Computed values

| Formula | Space group | System | measured | Functional | Remark | Result |
|---|---|---|---|---|---|---|
| triclinic WO3 | - | (100)-oriented surface, outermost layer a half layer of O, subsurface O and W | - | r²SCAN | - | empty surface states below conduction bottom 0.28 eV; tensile surface stress averaged over directions 3.5 N/m |
| Co3Si2O5(OH)4 | P31m | - | - | r2SCAN+U+rVV10 | - | field gradient Vzz (Co) -10.9 ×10²¹ V/m²; field gradient's asymmetry (Co) 0.32; quadrupole coupling size (Co) 111 MHz; highest NQR line (Co) 23.5 MHz; field gradient Vzz (Si) -1.94 ×10²¹ V/m²; field gradient's asymmetry (Si) 0.00 |
| Ba3Si4P6 | P2_1/m | - | - | r2SCAN + SOC | The undoped crystal's own electrons and holes change the coefficient by 10 μV/K or more up to 10¹⁹ per cm³ at 900 K, and the second set's often at heavier doping and lower temperature too. Those values hang on the gap, and on giving electrons and holes the same relaxation time. r2SCAN usually makes a gap too narrow. HSE06 gives these bands a gap of 1.08 eV | undoped Seebeck coefficient with scattering by density of states (600 K) -136 μV/K; undoped Seebeck coefficient with scattering by density of states (900 K) -204 μV/K |
| CaLa2Rh | R-3m | - | - | r²SCAN | - | site moments (Ca) 0.08 μB |
| AuCl | I4_1/amd | - | - | r²SCAN | - | theoretical least direct gap 2.17 eV |
| Zr3Rh2PdZn2Al | Amm2 | - | - | r²SCAN | metallic, and in good metals electrons carry most of the heat | bulk over shear modulus 3.65; longitudinal sound speed 5.03 km/s; transverse sound speed 2.25 km/s; mean sound speed 2.54 km/s; Debye temperature 294 K; minimum lattice thermal conductivity 0.80 W/(m K) |
| Ca6FeN5 | P6_3/mcm | - | - | r²SCAN | - | energy above hull 0.0 meV/atom; cohesive energy 4.38 eV/atom; density 2.99 g/cm³ |
| K4PdO4 | I4/m | - | - | r²SCAN | - | spin polarisation of current -100 % |
| Sc5Co4Pt | P4/mmm | - | - | PET-OMat-S (machine-learned potential) | without LO-TO splitting | top optical phonon 305 cm⁻¹ |
| Cs2Sn2Se3 | P2_13 | (110)-oriented surface | - | r²SCAN | - | surface energy 0.12 J/m² |
| KNd(SO4)2·H2O | P2_1/c | - | - | r²SCAN | - | mean Bader charge (K) 0.91 e; mean Bader charge (Nd) 2.38 e; mean Bader charge (H) 0.63 e; mean Bader charge (S) 4.09 e; mean Bader charge (O) -1.41 e |
| SrPuO2Br | P2_1/m | - | - | r2SCAN+U | - | volume 23.1 Å³ per atom |
| monolayer MoTe2 stacked on monolayer ZrS3 | - | - | - | HSE06 with r2SCAN's spin-orbit shift | - | theoretical lower sheet's gap 2.013 eV; theoretical upper sheet's gap 1.367 eV |
| Li2AgBi | F-43m | - | - | r²SCAN | - | interband ε2 (0.5 eV) 12; interband ε2 (0.75 eV) 16; interband ε2 (1 eV) 19; interband ε2 (1.25 eV) 21; interband ε2 (1.5 eV) 18; interband ε2 (2 eV) 12 |
| Rb3Sr2UTe6 | C2/m | - | - | r2SCAN+rVV10 | - | energy of formation -1.46 eV per atom |
| Ba3Al2F12 | Pnnm | - | - | r2SCAN + SOC | - | valence spin splitting 0.00 meV; valence spin splitting coefficient α 0.00 eV Å; conduction spin splitting 0.00 meV; conduction spin splitting coefficient α 0.00 eV Å |
| InPS4 | C2/m | - | - | r2SCAN+rVV10 | - | field gradient Vzz (In) -10.3 ×10²¹ V/m²; field gradient's asymmetry (In) 0.33; quadrupole coupling size (In) 193 MHz; highest NQR line (In) 31.9 MHz; field gradient Vzz (P) 1.98 ×10²¹ V/m²; field gradient's asymmetry (P) 0.85 |
| Ag3PS4 | Pmn2_1 | Br_S defect, site 4b at 0.22 0.66 0.57 | - | HSE | - | transition level above valence band (+1/-1) 1.17 eV; transition level below conduction band (+1/-1) 1.07 eV |
| ScNi2 on H-terminated diamond(110) | - | - | - | r2SCAN with HSE06 band edges | this method failed its lab check | electron barrier 4.33 eV; hole barrier 0.97 eV |
| CuGe3N4 | Aea2 | - | - | r2SCAN+rVV10 | - | density 5.93 g/cm³; energy above competing phases 123 meV/atom; cohesive energy 4.51 eV/atom |
| Ti0.68La0.32O1.84 glass | - | - | - | r2SCAN+rVV10 | a learned potential made the glass | mean Born charge (La) 4.45 e; mean Born charge (O) -2.59 e; mean Born charge (Ti) 4.90 e |
| Sc3PdCu2 | P-3m1 | - | - | r²SCAN | - | mean Bader charge (Sc) 1.53 e; mean Bader charge (Pd) -1.88 e; mean Bader charge (Cu) -1.36 e |
| MnCO3 | Pnma | - | MnCO3 (R-3c): Néel temperature = 34.3 K (by adiabatic calorimetry, on natural crystals), Curie-Weiss temperature = -40 K | r2SCAN+U | - | Neel temperature 45 K; mean field temperature 71 K; Curie Weiss temperature -92 K; magnon bandwidth 7.5 meV; fastest magnon speed 3.6 km/s; slowest magnon speed 1.8 km/s |
| CsMnS2 | C2/m | - | - | r2SCAN+rVV10 | - | energy above hull 41 meV/atom; cohesive energy 3.78 eV/atom; density 3.57 g/cm³ |